compound; symmetry; case; measured; theory; remark; result
NiCu7; Fm-3m; -; -; DFT-r2SCAN; -; heat of formation 0.01 eV per atom
Rb2TcCl4F2; C2/m; -; -; DFT-HSE06; -; theoretical minimum vertical gap between the valence and conduction bands 3.22 eV
Hf2(CN2)N2; P-3m1; N_i; -; DFT-HSE06; further charges may be stable; "triple acceptor level (2−/3−) above E_v 2.59 eV; triple acceptor level (2−/3−) below E_c 0.95 eV"
Ga4NAs2P; P3m1; -; -; DFT-PBEsol; -; lowest optical phonon frequency at Γ (imaginary shown as negative) 46.95 cm^-1
B2NP; R3m; +1.5% (0001) biaxial strain; -; DFT-PBEsol; -; "E_strain 6.097 meV atom⁻¹; mean in-plane stress (negative in compression) 7.404 GPa"
C10H11ClO3; Cc; -; -; r²SCAN+rVV10; -; "shortest C–H bond length 1.08 angstrom; shortest C–O bond length 1.36 angstrom; shortest C–Cl bond length 1.79 angstrom"
HfNbCAl; P63mc; -; -; OFR2; -; electronic DOS in a window of about ±0.2 eV centered on the Fermi energy 0.304 states/eV per atom
ZrWGe; Pnma; -; -; DFT-r2SCAN; -; "unscreened intraband plasma energy 3.27 eV; lowest principal unscreened plasma frequency 2.81 eV; ħω of the lowest plasmon 19.86 eV; solar-weighted absorptance of an optically thick sample 45 %; T_lum (film thickness 10 nm) 22 %; energy width ΔE of the hyperbolic window 0.00 eV"
Sc7Al; P-3m1; -; -; DFT-r2SCAN; the magnetic order is undecided; net magnetic moment μ 0.23 Bohr magnetons per atom
Ba3NiSb2O9; P63mc; -; -; r²SCAN+U shifted to the HSE06 gap; -; "n(E ⊥ c) at 589 nm 2.05; c-axis refractive index at 589 nm 2.10"
KSrNb2O6F; Immm; at 300 K; -; DFT-r2SCAN; -; "phonon frequency at which cumulative κ_lat reaches 50% of the total 79 cm^-1; phonon frequency at which cumulative κ_lat reaches 90% of the total 331 cm^-1"
Ba2Cu2Al3; C2/m; -; -; DFT-r2SCAN; -; worst-axis ρ_0λ 23.6 ×10⁻¹⁶ Ω m²
IrCu3; P4/nmm; -; -; DFT-r2SCAN; -; net magnetic moment μ 0.00 Bohr magnetons per atom
Ge2SiAs; R-3m; -; -; DFT-HSE06; -; theoretical minimum vertical gap between the valence and conduction bands 0.38 eV
magnesium hafnate (MgHfO3); R-3; holes; -; HSE06 with spin–orbit coupling; -; "Seebeck coefficient (1e+18 cm⁻³ doping, 600 K) 876 uV/K; Seebeck coefficient (1e+19 cm⁻³ doping, 600 K) 677 uV/K; Seebeck coefficient (1e+20 cm⁻³ doping, 600 K) 479 uV/K; Seebeck coefficient (1e+21 cm⁻³ doping, 600 K) 279 uV/K"
Ba6PtS5; C2/m; electrons; -; HSE06 with spin–orbit coupling; -; "Seebeck coefficient (1e+18 cm⁻³ doping, 900 K) -763 uV/K; Seebeck coefficient (1e+19 cm⁻³ doping, 900 K) -565 uV/K; Seebeck coefficient (1e+20 cm⁻³ doping, 900 K) -366 uV/K; Seebeck coefficient (1e+21 cm⁻³ doping, 900 K) -164 uV/K"
CsAuTe; Pmma; carriers: electrons; -; a model fitted to full electron-phonon transport (PBEsol, on bands fitted to HSE06's, with spin-orbit coupling); -; optimal orientation-averaged n-type S²σ from a model fitted to full e-ph matrix elements 8.2 μW/(cm K²)
Zr8MnNi; C2/m; -0.75% uniaxial strain along [010]; -; DFT (LDA); -; electronic DOS in a window of about ±0.2 eV centered on the Fermi energy 1.232 states/eV per atom
WMo3Te4Se4; P3m1; -; -; r²SCAN+rVV10; -; energy separation ΔE to the next valence band 0.16 eV
In2AlN2P(010); Imm2; t_film = 10.0 Å; -; DFT-PBEsol; -; electronic DOS in a window of about ±0.2 eV centered on the Fermi energy 0.111 states/eV per atom
Ni6Cu5Al; Immm; -; -; EAM (force field); -; "Voigt–Reuss–Hill shear modulus 60.75 GPa; polycrystalline Young's modulus (Hill) 156.7 GPa; VRH Poisson's ratio 0.290; polycrystalline P-wave velocity 4.970 km s⁻¹; transverse wave speed c_T in a polycrystalline solid 2.703 km s⁻¹; θ_D^el 396.6 K"
Yb(SeO3)Cl; Pnma; -; -; DFT-r2SCAN; -; density 5.18 g/cm^3
Y2IrAu3Ga4; P-4m2; -; -; DFT-r2SCAN; -; "number of electrons in occupied 4s states per Ga atom 1.2; centroid of the occupied Ga 4s PDOS (E_F = 0) -7.06 eV; number of electrons in occupied 4p states per Ga atom 2.4; centroid of the occupied Ga 4p PDOS (E_F = 0) -3.57 eV"
TiRhPdSn; I-4m2; -; -; DFT-r2SCAN; -; average spin moment m_s per Ti site including the moments it induces 0.90 Bohr magnetons
CsCl-type RhIn; Pm-3m; (110) biaxial strain, ε_∥ = +1%, ε_⊥ = 0; -; DFT-r2SCAN; -; "average nearest-neighbour interatomic distance 2.789 angstrom; shortest center-to-vertex distance in the Rh coordination polyhedron 2.789 angstrom; maximum first-shell Rh–neighbour separation r_max 2.807 angstrom"
manganese hexafluorosilicate (MnSiF6); R-3; T = 300 K; -; r²SCAN+U; -; "κ_L along a 2.9 W m⁻¹ K⁻¹; κ_L along b 2.9 W m⁻¹ K⁻¹; κ_L,c 4.0 W m⁻¹ K⁻¹"
KInS2; C2/c; -; volume = 27.91 Å³/atom (diffraction); r²SCAN+D3; -; volume per atom 27.7 Å3/atom
Ca4BiI5; C2/m; -; -; r²SCAN+rVV10; -; "average Bader volume of Ca 15.1 Å3; average Bader volume of Bi 53.1 Å3; average Bader volume of I 53.2 Å3"
Y2In3Ga3P8; P3m1; -; -; DFT-r2SCAN; -; "density 4.083 g/cm^3; average nearest-neighbour interatomic distance 2.484 angstrom; a 4.083 angstrom; lattice constant c 27.58 angstrom; mean distance between the phosphorus site and the 4 closest atoms 2.534 angstrom"
Au7Zn; Fm-3m; -; -; DFT-r2SCAN; -; "R(450 nm) 46 %; R(550 nm) 63 %; R(633 nm) 86 %; R(650 nm) 87 %"
Tl2CaMnCl6; R-3; -; -; r²SCAN+U+rVV10; -; absolute local spin moment on Mn including SOC 4.48 Bohr magnetons
Sr2NiAsN; P4/mmm; -; -; DFT-r2SCAN; -; heat of formation -0.85 eV per atom